Computed values

## triclinic CsH$_{2}$P$_{3}$O$_{9}$ [P1, no. 1]
r2SCAN results
D$_{calc}$: 2.41 g cm⁻³
cohesive energy E$_{c}$: 4.80 eV atom⁻¹

## NaCl-type SrS
LDA results
average volume per atom: 26 Å³ per atom
observed: volume = 27.26 Å³/atom (diffraction)